DFT results

r2SCAN+rVV10 gives the (100) surface of LaZnNiGe2 (space group I-4m2) (6.2 Å film) a calculated E_g of 0.00 eV.
r2SCAN predicts that orthorhombic LaLuO3 has an α_e of 5.14, an electron polaron stabilization energy of 327 meV, a Fröhlich coupling constant α for holes of 3.96, a polaron binding energy E_p (holes) of 246 meV and an average LO phonon energy of 59 meV.
r2SCAN+U+rVV10 predicts that PbFeBr5 (space group C2/c) has a distance between the nearest iron and bromine atoms of 2.36 Å and a distance between the nearest lead and bromine atoms of 2.90 Å.
r2SCAN+rVV10 predicts that Ca3Cu2Br8 (space group C2/m) has an average volume per atom of 29.0 Å³ per atom.
HSE06 gives La2PdInO6 (space group P2_1/c) a calculated E_g of 1.80 eV.
r2SCAN predicts that Nb4Ni2C (space group Fd-3m) (remark: In frozen waves, with the same functional and other k-points, the mode nearest to the one at 51 cm⁻¹ lies at 62, so that frequency is doubtful) has a pressure derivative of the highest mode frequency of 3.7 cm-1/GPa, a Gruneisen parameter of the highest phonon mode of 1.23, a lowest mode Grüneisen constant from 50 cm-1 upwards of -2.8 and an incompressibility of 219 GPa.
HSE06 gives ST12 Ge (+1.5% biaxial strain in the (100) plane) a unit cell dimension c of 7.169 Å, a volumetric mass density of 5.679 g/cm³, an average distance from each atom to its closest neighbor of 2.487 Å, a minimum distance from Ge to its nearest neighbors of 2.487 Å, a longest Ge–X distance (X = first-shell neighbor) of 2.532 Å and a lattice strain perpendicular to the (100) planes of -0.355 %. Measurements on Ge (γ, tP12, P43212) find a density of 5880 kg/m³ (metastable, decompressed from high pressure). Measurements on unstrained Ge (st12, P43212) find a = 5.93, c = 6.98 Å.
r2SCAN predicts that BiP3O9 (space group P2_1/c) has a m_e* of 2.10 m0.
r2SCAN predicts that LaNb2Al4 (space group I4/mmm) has an E_form of -0.40 eV atom⁻¹.
M08-SO gives a molybdenum substitutional on silicon (MoSi) in Mg2SiO4 (space group P-3m1) (1 in 6) (remark: doubtful) a calculated largest energy gap near the Fermi level of 6.210 eV. When undoped Mg2SiO4 (forsterite, Pnma) is measured, the band gap is 8.7 eV (300 K, normal-incidence specular reflectance).
RPBE predicts that half-Heusler ZrCoSb has a shear modulus (isotropic average) of 74.9 GPa, a polycrystalline Young's modulus E of 188 GPa, an isotropic transverse contraction ratio of 0.254, a c11 of 252 GPa, a c12 of 65.3 GPa and a c13 of 65.3 GPa. In the lab, ZrCoSb (F-43m) shows a Young's modulus of 207 GPa (half-Heusler, polycrystal, PEM).
r2SCAN gives Ti4CuAu (space group P4/mmm) a hyperbolic bandwidth of 0.00 eV and an absorptive part ε_2 of the interband dielectric function averaged from 800 to 2500 nm of 42.
r2SCAN gives CrMnP2 (space group Pmn2_1) a modulus of rigidity of 79.8 GPa, a Young's modulus of 175 GPa, a Poisson's ratio (μ) of 0.10, a volumetric mass density of 5.03 g/cm³, a bulk modulus (K) of 70.8 GPa and an A_U of 0.35.
r2SCAN gives the 193Ir Mössbauer spectrum of Ni2IrTe4 (space group C2/m) an isomer shift at Ir nuclei with respect to a metallic Ir absorber of -1.09 mm/s.
r2SCAN+rVV10 with HSE06 band edges gives the rhombohedral ZnCO3(10-14)/rhombohedral ScBO3(10-14) heterojunction a band offset VBM(ZnCO3) − VBM(ScBO3) of 0.57 eV and a band offset CBM(ZnCO3) − CBM(ScBO3) of 0.09 eV.
r2SCAN with spin–orbit coupling predicts that BiInSe3 (space group Pnma) has a r2SCAN+SOC band gap of 1.02 eV. Measurements on BiInSe3 (alloy, R-3m) find a band gap of 0.85 eV (film, optical).